Calculated properties

* yttrium bismuth oxide Y3BiO3 (C2/m, monoclinic), O-on-Bi antisite (O_Bi), at the chemical potential limit most favorable to the defect: r²SCAN with HSE06 band edges midgap formation energy 1.11 eV
* zirconium silicide ZrSi2 (Cmcm, orthorhombic): RPBE average volume per atom 17 A^3/atom; vs expt.: volume 16.71 Å³/atom (diffraction)